Simulation summary

Q: What does r²SCAN give for orthorhombic WInO₄ (Cmmm) (uniaxially strained by +1% along [010])?
A: The near-Fermi-level density of states (DOS, window half-width ≈ 0.2 eV) is 0.179 states/eV per atom, the energy relative to the unstrained structure is 0.898 meV per atom and the uniaxial stress (+ tensile, − compressive) is 2.663 GPa.

Q: What does TASK give for tetragonal Ti₂CuAs₄ (P-4m2)?
A: The near-Fermi-level density of states (DOS, window half-width ≈ 0.2 eV) is 0.275 states/eV per atom.

Task: estimate the rSCAN result for orthorhombic Hf₄ON (Cmmm).
Answer: near-Fermi-level density of states (DOS, window half-width ≈ 0.2 eV) 0.371 states/eV per atom

Q: What does MS-PBEl give for YTiN2 (R-3m)?
A: The near-Fermi-level density of states (DOS, window half-width ≈ 0.2 eV) is 0.314 states/eV per atom and the ⟨v_F⟩ is 5.994 10⁵ m/s.

Task: estimate the vdW-DF-C09 result for tetragonal WPt₄ (I4/m).
Answer: near-Fermi-level density of states (DOS, window half-width ≈ 0.2 eV) 0.855 states/eV per atom

Task: estimate the r²SCAN result for NbTaWMo (Pmmm).
Answer: near-Fermi-level density of states (DOS, window half-width ≈ 0.2 eV) 0.653 states/eV per atom, ⟨v_F⟩ 7.167 10⁵ m/s, ħω_p (directional average) 7.954 eV and direction-averaged resistivity scaling figure of merit (ρ_0λ) 6.997 10⁻¹⁶ Ω m²

Task: estimate the LDA result for Ta4NiCo (I422) (+0.5% uniaxial strain along [001]).
Answer: near-Fermi-level density of states (DOS, window half-width ≈ 0.2 eV) 0.931 states/eV per atom, energy relative to the unstrained structure 0.363 meV per atom and uniaxial stress (+ tensile, − compressive) 1.598 GPa

Task: estimate the HSE06 result for tetragonal Ru₂PdSi₂ (P4/mbm).
Answer: near-Fermi-level density of states (DOS, window half-width ≈ 0.2 eV) 0.390 states/eV per atom

Q: What does HSE06+D3(BJ) give for trigonal HfTa₂S₂Se₄ (P3m1) ((0001) plane strained biaxially by +4.5%)?
A: The near-Fermi-level density of states (DOS, window half-width ≈ 0.2 eV) is 0.405 states/eV per atom.

Q: What does LDA give for cubic MnRu₂Sb (Fm-3m)?
A: The near-Fermi-level density of states (DOS, window half-width ≈ 0.2 eV) is 0.655 states/eV per atom, the ⟨v_F⟩ is 2.716 10⁵ m/s, the spin polarisation in the vicinity of the Fermi level is 96.29 % and the largest single-site spin moment (m_max) is 3.289 Bohr magnetons.
As measured, it has an ordered moment of 4.4 μB (for Mn, neutron diffraction).

Q: What does WC give for tetragonal SrTaO₃ (I4/mcm) (uniaxially strained by +1% along [110])?
A: The near-Fermi-level density of states (DOS, window half-width ≈ 0.2 eV) is 0.243 states/eV per atom.

Q: What does GAM give for cubic TiP (Fm-3m)?
A: The near-Fermi-level density of states (DOS, window half-width ≈ 0.2 eV) is 0.625 states/eV per atom, the ⟨v_F⟩ is 5.313 10⁵ m/s, the Voigt–Reuss–Hill shear modulus is 77.87 GPa, the isotropic Young's modulus in the Voigt–Reuss–Hill (VRH) scheme is 194.9 GPa, the single-crystal elastic constant C11 is 326.2 GPa and the single-crystal elastic constant C12 is 32.72 GPa.

Q: What does r²SCAN give for orthorhombic Ca₂Mg₂Au₄AlGa (C222) ((010) plane strained biaxially by -3%) (remark: doubtful)?
A: The near-Fermi-level density of states (DOS, window half-width ≈ 0.2 eV) is 0.393 states/eV per atom.

Task: estimate the r²SCAN+rVV10 result for ZrNb2Mn (Immm).
Answer: near-Fermi-level density of states (DOS, window half-width ≈ 0.2 eV) 0.723 states/eV per atom and ⟨v_F⟩ 4.293 10⁵ m/s

Task: estimate the WC result for tetragonal Ta₂MoLi (P4/mmm).
Answer: near-Fermi-level density of states (DOS, window half-width ≈ 0.2 eV) 0.812 states/eV per atom and ⟨v_F⟩ 3.694 10⁵ m/s

Q: What does r²SCAN give for trigonal V₃Mo₂Cr₄ (P-3m1)?
A: The near-Fermi-level density of states (DOS, window half-width ≈ 0.2 eV) is 0.524 states/eV per atom.

Q: What does r²SCAN give for InSe (I4/mmm) (-3% biaxial strain in the (110) plane)?
A: The near-Fermi-level density of states (DOS, window half-width ≈ 0.2 eV) is 0.042 states/eV per atom, the energy relative to the unstrained structure is 22.48 meV per atom and the mean in-plane stress σ_∥ (positive = tensile) is -5.206 GPa.

Q: What does LDA give for orthorhombic V₂NbB₄ (Immm)?
A: The near-Fermi-level density of states (DOS, window half-width ≈ 0.2 eV) is 0.393 states/eV per atom.

Task: estimate the HSE12s result for SrCaRh4Sn4 (Cmmm) (+3% uniaxial strain along [001], other dimensions held).
Answer: near-Fermi-level density of states (DOS, window half-width ≈ 0.2 eV) 0.328 states/eV per atom, energy relative to the unstrained structure 9.399 meV per atom and uniaxial stress (+ tensile, − compressive) 4.282 GPa

Q: What does r²SCAN+rVV10 give for tetragonal NiCoS₂ (P-4m2) (remark: not the ground state)?
A: The near-Fermi-level density of states (DOS, window half-width ≈ 0.2 eV) is 0.685 states/eV per atom, the ⟨v_F⟩ is 3.582 10⁵ m/s, the spin polarisation in the vicinity of the Fermi level is 47.99 % and the largest single-site spin moment (m_max) is 1.569 Bohr magnetons.

Q: What does r²SCAN+SOC give for Y4Au3Zn (P4/mmm)?
A: The near-Fermi-level density of states (DOS, window half-width ≈ 0.2 eV) is 0.548 states/eV per atom.

Task: estimate the N12 result for Ag5Ni3 (P2/m).
Answer: near-Fermi-level density of states (DOS, window half-width ≈ 0.2 eV) 0.706 states/eV per atom

Task: estimate the r²SCAN+SOC result for tetragonal Ge₄AsP₃ (I4mm) (at p = 9 GPa).
Answer: near-Fermi-level density of states (DOS, window half-width ≈ 0.2 eV) 0.178 states/eV per atom

Q: What does optB88-vdW give for Pd8Cd (I4/mmm)?
A: The near-Fermi-level density of states (DOS, window half-width ≈ 0.2 eV) is 1.354 states/eV per atom.

Q: What does LDA give for rhombohedral InAlNSb (R3m)?
A: The near-Fermi-level density of states (DOS, window half-width ≈ 0.2 eV) is 0.409 states/eV per atom.

Q: What does r²SCAN+SOC give for orthorhombic NbZrW (Imma) (in the NbVW lattice)?
A: The near-Fermi-level density of states (DOS, window half-width ≈ 0.2 eV) is 0.724 states/eV per atom.

Task: estimate the AM05 result for hexagonal Pt₂Si₃ (P6₃/mmc) ((10-10) plane strained biaxially by +3%).
Answer: near-Fermi-level density of states (DOS, window half-width ≈ 0.2 eV) 0.318 states/eV per atom

Task: estimate the AM05 result for cubic Cr₆PdPtN₂ (Fm-3m).
Answer: near-Fermi-level density of states (DOS, window half-width ≈ 0.2 eV) 1.424 states/eV per atom

Q: What does WC give for rhombohedral Pt₃Cu₂ (R-3m)?
A: The near-Fermi-level density of states (DOS, window half-width ≈ 0.2 eV) is 0.894 states/eV per atom.

Task: estimate the r²SCAN result for Ti3In (I4/mmm) (+1% uniaxial strain along [001]).
Answer: near-Fermi-level density of states (DOS, window half-width ≈ 0.2 eV) 0.801 states/eV per atom, ⟨v_F⟩ 2.738 10⁵ m/s, energy relative to the unstrained structure 0.670 meV per atom and uniaxial stress (+ tensile, − compressive) 1.217 GPa

Q: What does r²SCAN give for a (11-20) slab of rhombohedral BaSrPtGe (R3m) (6.6 Å thick)?
A: The near-Fermi-level density of states (DOS, window half-width ≈ 0.2 eV) is 0.905 states/eV per atom.

Task: estimate the HSE06 result for a (110) slab of tetragonal Nb₅VW₄ (P4/mmm) (9.0 Å thick).
Answer: near-Fermi-level density of states (DOS, window half-width ≈ 0.2 eV) 0.693 states/eV per atom